DFT results

With r2SCAN meta-GGA, we obtain for a (10-1)-oriented HgAuK2 surface [P2_1/m] a workfunction of 1.67 eV. Calculations on Al8Mn4Yb [I4/mmm] with r2SCAN meta-GGA yield a cell volume per atom of 15.5 Å^3/atom. As measured, Ni3(PO4)2 (P21/c) has a volume of 10.65 Å³/atom (diffraction). Calculations on Ni3(PO4)2 [Cmce] with r2SCAN+U yield a cell volume per atom of 9.7 Å^3/atom. Measurements on Cu3AsS3 (phase not stated) find a formation enthalpy of -163.9 kJ/mol (298 K, EMF). With r2SCAN+rVV10, we obtain for Cu3AsS3 [R3c] an E_form of -0.22 eV/atom. As measured, TiRu2Ge (Fm-3m) has a Debye temperature of 487 K (polycrystal, calorimetric, low-temperature heat capacity). Calculations on TiRu2Ge [P4/mmm] with r2SCAN meta-GGA (remark: metallic, and in good metals electrons carry most of the heat) yield a ratio of bulk to shear moduli (K/G) of 2.02, a speed of longitudinal sound waves of 6.46 km/s, a transverse sound velocity of 3.53 km/s, a mean sound velocity vm of 3.94 km/s, a Debye temperature TD of 489 K and a κL,min of 1.3 W/mK. With r2SCAN+rVV10 with HSE06 band edges, we obtain for F-43m GaN(100) on P4/nmm AcOBr(001) a barrier height for holes going from GaN to AcOBr of -0.09 eV and a barrier height for electrons going from AcOBr to GaN of -2.27 eV. With r2SCAN meta-GGA, we obtain for LiVO5Te [P2_12_12_1] (T = 300 K) a cubic anharmonicity of the forces at classical thermal amplitudes as a percentage of the harmonic term of 15, a 4ph percentage of the scattering rate of heat-carrying modes of 13 and a tunnelling contribution as a percentage of thermal conductivity of 33. Calculations on Fe4WV [P-3m1] with r2SCAN with spin–orbit coupling yield a magnetic hardness parameter κ of 1.46, an upper limit of the energy product of 245 kJ/m³ and a spin part of the magnetisation of 1.11 T.